{"compound": "MgP4", "space_group": "P21/c", "observed": "volume 19.46 Å³/atom (diffraction)", "method": "r2SCAN+rVV10", "mean atomic volume [A^3/atom]": 19.5}
{"compound": "AlGa2SbAs2(100) surface", "space_group": "Imm2, No. 44", "system": "t_film = 8.3 Å", "method": "LAK", "surface ionisation energy [eV]": 5.01}
{"compound": "Ti4NiBN4", "space_group": "P4/nmm, No. 129", "method": "r²SCAN", "bulk modulus B [GPa]": 277}
{"compound": "SnSrS2", "space_group": "P2_1/m, No. 11", "method": "r2SCAN+rVV10", "density [g cm⁻³]": 4.29, "decomposition energy (negative if stable) [meV atom⁻¹]": 56, "atomization energy per atom [eV atom⁻¹]": 4.35}
{"compound": "beryllium telluride (BeTe)", "space_group": "F-43m, No. 216", "system": "(110) facet, t_film = 11.9 Å", "method": "LAK", "surface ionisation energy [eV]": 5.39}
{"compound": "CdCS3", "space_group": "R-3c, No. 167", "method": "GGA-PBEsol", "remark": "without LO-TO splitting", "highest optical phonon frequency at Γ [1/cm]": 906}
{"compound": "Na2PdC2", "space_group": "P-3m1", "method": "r2SCAN+rVV10 with independent particles and HSE06's gap, where absorption reaches 1 per μm", "remark": "by direct transitions alone, 0.47 eV above the indirect gap", "optical absorption edge taken at α = 1 μm⁻¹ [eV]": 1.93}
{"compound": "InBPSb", "space_group": "P3m1, No. 156", "method": "LDA", "frequency of the lowest Γ-point optical mode (negative values denote imaginary frequencies) [1/cm]": 58.26}
{"compound": "Au2Se", "space_group": "Pn-3m", "method": "r²SCAN", "formation enthalpy [eV atom⁻¹]": 0.00}
{"compound": "bismuth telluride chloride (BiTeCl)", "space_group": "P6_3mc, No. 186", "observed": "band gap 0.7 eV (polar hexagonal layered, optical spectroscopy)", "method": "HSE", "calculated Eg^dir [eV]": 1.84, "calculated band-gap energy (incl. SOC) [eV]": 0.81}
{"compound": "K4H3Br", "space_group": "Pm-3m", "method": "GGA-PBEsol", "effective mass of electrons [m₀]": 0.53}
{"compound": "rock-salt TiN", "space_group": "Fm-3m", "observed": "C44 163 GPa (cubic), Poisson's ratio 0.25, longitudinal speed of sound 9.4 km/s (Brillouin scattering), transverse speed of sound 5.72 km/s (Brillouin scattering), Debye temperature 636 K (B1, calorimetric, computed per mole of metal atoms, not per mole of all atoms, low-temperature specific heat)", "method": "GGA-PBE", "C44 [GPa]": 163.4, "Poisson's ratio νH in the Hill approximation": 0.225, "longitudinal wave velocity of the polycrystalline aggregate [km s⁻¹]": 9.925, "transverse elastic wave velocity in the polycrystal [km s⁻¹]": 5.912, "Debye temperature from elastic constants [K]": 914.9}
{"compound": "GdIr4B4", "space_group": "P42/n", "method": "r²SCAN", "shear elastic modulus [GPa]": 73.9, "E [GPa]": 202}
{"compound": "SnGeSb4Se8", "space_group": "Cm, No. 8", "system": "nanosheet, 2-layer", "method": "PBE+D3(BJ)", "cleavage energy Ecl [J m⁻²]": 0.44}
{"compound": "fluorite-type scandium dihydride", "method": "PBEsol, quasi-harmonic to first order", "αL (directional mean, 300 K, PBEsol) [ppm/K]": 7.3, "mean linear CTE (300–1000 K, PBEsol) [ppm/K]": 13.2, "GGA-PBEsol mean Grüneisen coefficient at 300 K": 1.06}
{"compound": "NbSiBr7Cl", "space_group": "C2/m, No. 12", "method": "HSE", "calculated energy gap [eV]": 1.97}